tetragonal Cl1 Ga4 La3 (I4/mcm, tetragonal) by r2SCAN → electron phonon coupling lambda 0.32, three lowest branches share of lambda 5 %, superconducting temperature 0.00 K, superconducting temperature anisotropic 0.00 K, Sommerfeld coefficient with phonon enhancement 7.9 mJ/(K² mol of formula units), states of both spins at Fermi level 0.32 per eV per atom
Pr2Ni2Sn (Immm) by r2SCAN → electron phonon coupling lambda 0.48, three lowest branches share of lambda 46 %, superconducting temperature without 4f moments 0.53 K, superconducting temperature anisotropic without 4f moments 0.69 K, superconducting temperature by McMillan's formula without 4f moments 0.62 K, superconducting temperature by Allen and Dynes formula without 4f moments 0.63 K
cubic Mg1 N1 Y3 (Pm-3m, cubic) by r2SCAN → electron phonon coupling lambda 0.32, three lowest branches share of lambda 64 %, superconducting temperature 0.00 K, superconducting temperature anisotropic 0.00 K, Sommerfeld coefficient with phonon enhancement 9.1 mJ/(K² mol of formula units), states of both spins at Fermi level 0.59 per eV per atom
tetragonal Nb4 Ni1 Si1 (P4/mcc, tetragonal) by r2SCAN → electron phonon coupling lambda 0.63, three lowest branches share of lambda 17 %, superconducting temperature 3.9 K, superconducting temperature anisotropic 4.3 K, superconducting temperature by McMillan's formula 4.2 K, superconducting temperature by Allen and Dynes formula 4.3 K [expt.: electron–phonon coupling constant = 0.6 (by McMillan's formula, from heat capacity), superconducting temperature = 7.7 K]
Fe15Pd (Pm-3m) by PBEsol → electron phonon coupling lambda (carriers by spin, minority) 0.38, transport electron phonon coupling (carriers by spin, minority) 0.42
YFe4Al8 (I4/mmm) by PBEsol → electron phonon coupling lambda (carriers by spin, minority) 0.41, transport electron phonon coupling (carriers by spin, minority) 0.35
PrSn2 (Cmmm) by r2SCAN → electron phonon coupling lambda 0.47, three lowest branches share of lambda 32 %, superconducting temperature without 4f moments 0.47 K, superconducting temperature anisotropic without 4f moments 0.48 K, superconducting temperature by McMillan's formula without 4f moments 0.55 K, superconducting temperature by Allen and Dynes formula without 4f moments 0.56 K
LaSbTe (P4/nmm) by PBEsol + spin-orbit coupling → electron phonon coupling lambda 0.38, three lowest branches share of lambda 16 %, superconducting temperature 0.13 K, superconducting temperature anisotropic 0.79 K, superconducting temperature by McMillan's formula 0.15 K, superconducting temperature by Allen and Dynes formula 0.16 K
tetragonal Fe5 Ni4 (I4/mmm, tetragonal) by PBEsol → electron phonon coupling lambda (carriers by spin, minority) 1.23, transport electron phonon coupling (carriers by spin, minority) 1.08
tetragonal Pb1 Pt5 Si1 (P4/mmm, tetragonal) by r2SCAN → electron phonon coupling lambda 0.17, three lowest branches share of lambda 29 %, superconducting temperature 0.00 K, superconducting temperature anisotropic 0.00 K, Sommerfeld coefficient with phonon enhancement 3.1 mJ/(K² mol of formula units), states of both spins at Fermi level 0.16 per eV per atom
tetragonal Hf2 Zn1 (I4/mmm, tetragonal) by r2SCAN → electron phonon coupling lambda 0.47, three lowest branches share of lambda 54 %, superconducting temperature 0.61 K, superconducting temperature anisotropic 0.67 K, superconducting temperature by McMillan's formula 0.71 K, superconducting temperature by Allen and Dynes formula 0.72 K
ScZn12 (I4/mmm) by r2SCAN → electron phonon coupling lambda 0.28, three lowest branches share of lambda 21 %, superconducting temperature 0.00 K, superconducting temperature anisotropic 0.00 K, Sommerfeld coefficient with phonon enhancement 7.1 mJ/(K² mol of formula units), states of both spins at Fermi level 0.18 per eV per atom
B2 DyMg by r2SCAN → electron phonon coupling lambda 0.52, three lowest branches share of lambda 68 %, superconducting temperature without 4f moments 0.86 K, superconducting temperature anisotropic without 4f moments 0.99 K, superconducting temperature by McMillan's formula without 4f moments 1.1 K, superconducting temperature by Allen and Dynes formula without 4f moments 1.1 K
alpha-Rh2As by r2SCAN → electron phonon coupling lambda 0.16, three lowest branches share of lambda 58 %, superconducting temperature 0.00 K, superconducting temperature anisotropic 0.00 K, Sommerfeld coefficient with phonon enhancement 2.8 mJ/(K² mol of formula units), states of both spins at Fermi level 0.34 per eV per atom
MgB (R-3m) by r2SCAN → electron phonon coupling lambda 0.40, three lowest branches share of lambda 11 %, superconducting temperature 0.95 K, superconducting temperature anisotropic 23 K, superconducting temperature by McMillan's formula 1.2 K, superconducting temperature by Allen and Dynes formula 1.2 K
hexagonal Ir1 Ni5 (P-62m, hexagonal) by PBEsol → electron phonon coupling lambda (carriers by spin, minority) 0.59, transport electron phonon coupling (carriers by spin, minority) 0.65
tetragonal Al4 Co5 Mn1 (P4/mmm, tetragonal) by PBEsol → electron phonon coupling lambda (carriers by spin, minority) 0.041, transport electron phonon coupling (carriers by spin, minority) 0.045
Sc3Cu4Ge2Si2 (Immm) by r2SCAN → electron phonon coupling lambda 0.13, three lowest branches share of lambda 15 %, superconducting temperature 0.00 K, superconducting temperature anisotropic 0.00 K, Sommerfeld coefficient with phonon enhancement 4.9 mJ/(K² mol of formula units), states of both spins at Fermi level 0.17 per eV per atom
rhombohedral Nd3 Pt2 (R-3, rhombohedral) by r2SCAN → electron phonon coupling lambda 0.80, three lowest branches share of lambda 23 %, superconducting temperature without 4f moments 2.9 K, superconducting temperature anisotropic without 4f moments 2.9 K, superconducting temperature by McMillan's formula without 4f moments 3.1 K, superconducting temperature by Allen and Dynes formula without 4f moments 3.2 K
hexagonal Pt1 Sb1 Sr1 (P-6m2, hexagonal) by PBEsol + spin-orbit coupling → electron phonon coupling lambda 0.54, three lowest branches share of lambda 70 %, superconducting temperature 0.89 K, superconducting temperature anisotropic 1.0 K, superconducting temperature by McMillan's formula 1.0 K, superconducting temperature by Allen and Dynes formula 1.0 K
tetragonal Bi4 Sc5 Te1 (I4/m, tetragonal) by PBEsol + spin-orbit coupling → electron phonon coupling lambda 0.19, three lowest branches share of lambda 12 %, superconducting temperature 0.00 K, superconducting temperature anisotropic 0.00 K, Sommerfeld coefficient with phonon enhancement 9.5 mJ/(K² mol of formula units), states of both spins at Fermi level 0.34 per eV per atom
hexagonal Ag1 Sn1 Y1 (P63mc, hexagonal) by r2SCAN → electron phonon coupling lambda 0.08, three lowest branches share of lambda 20 %, superconducting temperature 0.00 K, superconducting temperature anisotropic 0.00 K, Sommerfeld coefficient with phonon enhancement 0.93 mJ/(K² mol of formula units), states of both spins at Fermi level 0.12 per eV per atom
cubic Ag7 Pt1 (Fm-3m, cubic) by r2SCAN → electron phonon coupling lambda 0.10, three lowest branches share of lambda 20 %, superconducting temperature 0.00 K, superconducting temperature anisotropic 0.00 K, Sommerfeld coefficient with phonon enhancement 4.2 mJ/(K² mol of formula units), states of both spins at Fermi level 0.20 per eV per atom
tetragonal Nb2 Rh1 Zr2 (I4/mmm, tetragonal) by r2SCAN → electron phonon coupling lambda 0.70, three lowest branches share of lambda 24 %, superconducting temperature 4.5 K, superconducting temperature anisotropic 5.1 K, superconducting temperature by McMillan's formula 4.8 K, superconducting temperature by Allen and Dynes formula 5.0 K
tetragonal dicobalt boride (I4/mcm, tetragonal) by PBEsol → electron phonon coupling lambda (carriers by spin, minority) 1.02, transport electron phonon coupling (carriers by spin, minority) 0.96
dhcp cobalt by PBEsol → electron phonon coupling lambda (carriers by spin, minority) 0.57, transport electron phonon coupling (carriers by spin, minority) 0.60
La5AsTe4 (I4/mmm) by PBEsol + spin-orbit coupling → electron phonon coupling lambda 0.32, three lowest branches share of lambda 14 %, superconducting temperature 0.00 K, superconducting temperature anisotropic 0.00 K, Sommerfeld coefficient with phonon enhancement 18 mJ/(K² mol of formula units), states of both spins at Fermi level 0.59 per eV per atom
ErMgSn (I4/mmm) by r2SCAN → electron phonon coupling lambda 0.21, three lowest branches share of lambda 18 %, superconducting temperature without 4f moments 0.00 K, superconducting temperature anisotropic without 4f moments 0.00 K, Sommerfeld coefficient with phonon enhancement 2.9 mJ/(K² mol of formula units), states of both spins at Fermi level 0.34 per eV per atom
ThCr2Si2-type TbIr2Si2 by r2SCAN → electron phonon coupling lambda 0.35, three lowest branches share of lambda 29 %, superconducting temperature without 4f moments 0.12 K, superconducting temperature anisotropic without 4f moments 0.17 K, superconducting temperature by McMillan's formula without 4f moments 0.14 K, superconducting temperature by Allen and Dynes formula without 4f moments 0.14 K
tetragonal Cu1 Ge1 Hf1 (I4/mmm, tetragonal) by r2SCAN → electron phonon coupling lambda 0.18, three lowest branches share of lambda 22 %, superconducting temperature 0.00 K, superconducting temperature anisotropic 0.00 K, Sommerfeld coefficient with phonon enhancement 2.0 mJ/(K² mol of formula units), states of both spins at Fermi level 0.24 per eV per atom
BaMg6Ag4 (P-6m2) by r2SCAN → electron phonon coupling lambda 0.47, three lowest branches share of lambda 30 %, superconducting temperature 0.49 K, superconducting temperature anisotropic 0.53 K, superconducting temperature by McMillan's formula 0.63 K, superconducting temperature by Allen and Dynes formula 0.64 K
tetragonal Ca1 Cu4 P2 (P42/mnm, tetragonal) by r2SCAN → electron phonon coupling lambda 0.13, three lowest branches share of lambda 10 %, superconducting temperature 0.00 K, superconducting temperature anisotropic 0.00 K, Sommerfeld coefficient with phonon enhancement 3.1 mJ/(K² mol of formula units), states of both spins at Fermi level 0.17 per eV per atom